Calculated properties

Formula; Space group; experiment; Functional; HSE06 bulk modulus [GPa]; Elastic shear modulus μ at the HSE06 level [GPa]; E (HSE06) [GPa]
Sr3MgAs6O18I2; No. 143; -; HSE06+D3; 67; 39; 98
delafossite copper(I) gallium oxide; No. 166; bulk modulus 202 GPa (delafossite, powder); HSE06; 169.8; 63; 169